cubic perovskite CsF₃Mn | r2SCAN+U | critical temperature for antiferromagnetic order: 56 K | mean-field estimate of the ordering temperature: 79 K | Weiss temperature θW: -88 K | magnon bandwidth: 8.2 meV | largest spin-wave velocity: 3.1 km/s [observed: CsF3Mn (P63/mmc): Néel temperature 53.5 K (initial magnetic susceptibility), Curie-Weiss temperature -91 K]
tetragonal Al₃Fe₂Zn in P4/mmm, No. 123 | r²SCAN (remark: The state that began with all its spins parallel has lost its moments, and lies 73 meV per spin above this order in r2SCAN, which is far less than parallel spins do in the model. So its spins don't follow the model, and none of these values can be relied on) | critical temperature for antiferromagnetic order: 580 K | mean-field estimate of the ordering temperature: 927 K | Weiss temperature θW: -1250 K | magnon bandwidth: 427 meV | largest spin-wave velocity: 120 km/s
tetragonal BaCoCuO₅Y in P4/nmm, No. 129 | r²SCAN | critical temperature for antiferromagnetic order: 413 K | mean-field estimate of the ordering temperature: 635 K | magnon bandwidth: 354 meV | largest spin-wave velocity: 30 km/s | smallest spin wave velocity: 11 km/s
rhombohedral CoF₆Zn in R-3, No. 148 | r2SCAN+U | critical temperature for antiferromagnetic order: 0.71 K | mean-field estimate of the ordering temperature: 1.5 K | Weiss temperature θW: -5.5 K | magnon bandwidth: 1.8 meV | largest spin-wave velocity: 1.2 km/s | smallest spin wave velocity: 0.17 km/s
trigonal AgIrO₆Te in P-31c, No. 163 | r²SCAN | critical temperature for antiferromagnetic order: 99 K | mean-field estimate of the ordering temperature: 130 K | Weiss temperature θW: -56 K | magnon bandwidth: 54 meV | largest spin-wave velocity: 20 km/s | smallest spin wave velocity: 11 km/s
orthorhombic MnPTa in Pnma, No. 62 | r²SCAN | critical temperature for antiferromagnetic order: 721 K | mean-field estimate of the ordering temperature: 1010 K | magnon bandwidth: 323 meV | largest spin-wave velocity: 62 km/s [observed: Néel temperature 242 K (by electrical resistivity, the higher of two crystals, the other at 225 K)]
Tl2NbBr4F2 in I4/mmm | r2SCAN+rVV10 | critical temperature for antiferromagnetic order: 6.4 K | mean-field estimate of the ordering temperature: 16 K | Weiss temperature θW: -30 K | magnon bandwidth: 12 meV | largest spin-wave velocity: 9.7 km/s
ammineite (Cl₂CuH₆N₂) | r2SCAN+U+rVV10 | critical temperature for antiferromagnetic order: 17 K | mean-field estimate of the ordering temperature: 27 K | Weiss temperature θW: -24 K | magnon bandwidth: 15 meV | largest spin-wave velocity: 11 km/s | smallest spin wave velocity: 1.5 km/s
henmilite (Ca2Cu[B(OH)4]2(OH)4) in P-1 | r2SCAN+U | critical temperature for antiferromagnetic order: 1.8 K | mean-field estimate of the ordering temperature: 4.1 K | Weiss temperature θW: -4.0 K | magnon bandwidth: 2.1 meV | largest spin-wave velocity: 1.3 km/s | smallest spin wave velocity: 0.07 km/s
tetragonal AuGaV₂ in P4/mmm, No. 123 | r²SCAN | critical temperature for antiferromagnetic order: 963 K | mean-field estimate of the ordering temperature: 1460 K | Weiss temperature θW: -1610 K | magnon bandwidth: 480 meV | largest spin-wave velocity: 140 km/s
orthorhombic AsMnNaO₄ in Pnma, No. 62 | r2SCAN+U | critical temperature for antiferromagnetic order: 30 K | mean-field estimate of the ordering temperature: 45 K | Weiss temperature θW: -57 K | magnon bandwidth: 5.1 meV | largest spin-wave velocity: 2.0 km/s | smallest spin wave velocity: 1.6 km/s
Ti4Nb3Pd in Pmmm | r²SCAN (remark: The state that began with all its spins parallel has moments of quite other sizes, and lies 6.7 meV per spin above this order in r2SCAN, which is far less than in the model. So its spins don't follow the model, and none of these values can be relied on) | critical temperature for antiferromagnetic order: 189 K | mean-field estimate of the ordering temperature: 260 K | Weiss temperature θW: 43 K | magnon bandwidth: 161 meV
tetragonal Cs₂EuMgSb₂ in P-4m2, No. 115 | r2SCAN+U | critical temperature for antiferromagnetic order: 12 K | mean-field estimate of the ordering temperature: 24 K | Weiss temperature θW: -29 K | magnon bandwidth: 1.7 meV | largest spin-wave velocity: 0.97 km/s | smallest spin wave velocity: 0.23 km/s
monoclinic CoF₄K₂ in C2/m, No. 12 | r2SCAN+U | critical temperature for antiferromagnetic order: 57 K | mean-field estimate of the ordering temperature: 138 K | Weiss temperature θW: -143 K | magnon bandwidth: 24 meV | largest spin-wave velocity: 10 km/s | smallest spin wave velocity: 0.28 km/s [observed: CoF4K2 (I4/mmm): Néel temperature 107 K (by magnetic measurements)]
trigonal CeCrO₆Sb in P-31c, No. 163 | r2SCAN+U | critical temperature for antiferromagnetic order: 6.5 K | mean-field estimate of the ordering temperature: 9.4 K | Weiss temperature θW: 5.4 K | magnon bandwidth: 3.5 meV | largest spin-wave velocity: 0.58 km/s | smallest spin wave velocity: 0.36 km/s
orthorhombic LuMnRbSe₃ in Cmcm, No. 63 | r²SCAN | critical temperature for antiferromagnetic order: 119 K | mean-field estimate of the ordering temperature: 265 K | Weiss temperature θW: -340 K | magnon bandwidth: 32 meV | largest spin-wave velocity: 20 km/s
Ba2LaMoO6 in C2/m | r2SCAN+U | critical temperature for antiferromagnetic order: 19 K | mean-field estimate of the ordering temperature: 41 K | Weiss temperature θW: -42 K | magnon bandwidth: 22 meV | largest spin-wave velocity: 15 km/s | smallest spin wave velocity: 1.4 km/s
orthorhombic AgO₄PdPt in Imma, No. 74 | r²SCAN | critical temperature for antiferromagnetic order: 32 K | mean-field estimate of the ordering temperature: 44 K | Weiss temperature θW: -11 K | magnon bandwidth: 33 meV | largest spin-wave velocity: 10 km/s | smallest spin wave velocity: 6.2 km/s
cubic Co₂CuV in Fm-3m, No. 225 | r²SCAN | critical temperature for antiferromagnetic order: 482 K | mean-field estimate of the ordering temperature: 615 K | magnon bandwidth: 611 meV | largest spin-wave velocity: 140 km/s
orthorhombic AgCl₈Na₄V in Cmmm, No. 65 | r2SCAN+U+rVV10 | critical temperature for antiferromagnetic order: 0.75 K | mean-field estimate of the ordering temperature: 1.2 K | Weiss temperature θW: -1.3 K | magnon bandwidth: 0.37 meV | largest spin-wave velocity: 0.27 km/s | smallest spin wave velocity: 0.10 km/s
Na2Mn(SO4)2 in C2/c | r2SCAN+U | critical temperature for antiferromagnetic order: 8.2 K | mean-field estimate of the ordering temperature: 12 K | Weiss temperature θW: -13 K | magnon bandwidth: 1.3 meV | largest spin-wave velocity: 0.89 km/s | smallest spin wave velocity: 0.40 km/s
rhombohedral Cr₂O₆SnSr in R3, No. 146 | r2SCAN+U | critical temperature for antiferromagnetic order: 61 K | mean-field estimate of the ordering temperature: 94 K | Weiss temperature θW: -63 K | magnon bandwidth: 17 meV | largest spin-wave velocity: 4.6 km/s
Mn(PF6)2 in P-1 | r2SCAN+U+rVV10 | critical temperature for antiferromagnetic order: 1.0 K | mean-field estimate of the ordering temperature: 2.4 K | Weiss temperature θW: -2.7 K | magnon bandwidth: 0.26 meV | largest spin-wave velocity: 0.18 km/s | smallest spin wave velocity: 0.01 km/s
tetragonal CaCrO₁₀Si₄ in P4/ncc, No. 130 | r2SCAN+U | critical temperature for antiferromagnetic order: 0.76 K | mean-field estimate of the ordering temperature: 1.1 K | Weiss temperature θW: -1.6 K | magnon bandwidth: 0.16 meV | largest spin-wave velocity: 0.087 km/s | smallest spin wave velocity: 0.07 km/s
tetragonal CoNa₂O₄Sr in I-4, No. 82 | r2SCAN+U | critical temperature for antiferromagnetic order: 12 K | mean-field estimate of the ordering temperature: 23 K | Weiss temperature θW: -31 K | magnon bandwidth: 4.3 meV | largest spin-wave velocity: 2.6 km/s
monoclinic Co₃MgMnO₈ in C2, No. 5 | r2SCAN+U | critical temperature for antiferromagnetic order: 3.6 K | mean-field estimate of the ordering temperature: 30 K | Weiss temperature θW: -5.3 K
triclinic Ag₂Cl₈MoTl in P-1, No. 2 | r2SCAN+U+rVV10 | critical temperature for antiferromagnetic order: 9.2 K | mean-field estimate of the ordering temperature: 14 K | Weiss temperature θW: -11 K | magnon bandwidth: 2.7 meV | largest spin-wave velocity: 1.8 km/s | smallest spin wave velocity: 0.65 km/s
monoclinic C₄H₁₆Mn₂N₂O₁₄P₂ in P2₁/c, No. 14 | r2SCAN+U+rVV10 | critical temperature for antiferromagnetic order: 3.9 K | mean-field estimate of the ordering temperature: 9.4 K | Weiss temperature θW: -9.2 K | magnon bandwidth: 0.90 meV | largest spin-wave velocity: 0.42 km/s | smallest spin wave velocity: 0.27 km/s
C2H8MnN10 in P21 | r²SCAN | critical temperature for antiferromagnetic order: 161 K | mean-field estimate of the ordering temperature: 226 K | Weiss temperature θW: -231 K | magnon bandwidth: 24 meV | largest spin-wave velocity: 14 km/s | smallest spin wave velocity: 9.7 km/s
triclinic Cl₄GdNa in P-1, No. 2 | r2SCAN+rVV10 | critical temperature for antiferromagnetic order: 0.66 K | mean-field estimate of the ordering temperature: 2.4 K | Weiss temperature θW: -0.58 K | magnon bandwidth: 0.23 meV | largest spin-wave velocity: 0.067 km/s
tetragonal Cr₂Rh₃ in I4/mmm, No. 139 | r²SCAN | critical temperature for antiferromagnetic order: 842 K | mean-field estimate of the ordering temperature: 1420 K | Weiss temperature θW: -1070 K | magnon bandwidth: 381 meV | largest spin-wave velocity: 96 km/s
monoclinic Ca₂MnO₆Sb in P2₁/m, No. 11 | r2SCAN+U | critical temperature for antiferromagnetic order: 25 K | mean-field estimate of the ordering temperature: 38 K | Weiss temperature θW: 25 K | magnon bandwidth: 7.3 meV | largest spin-wave velocity: 1.3 km/s | smallest spin wave velocity: 0.52 km/s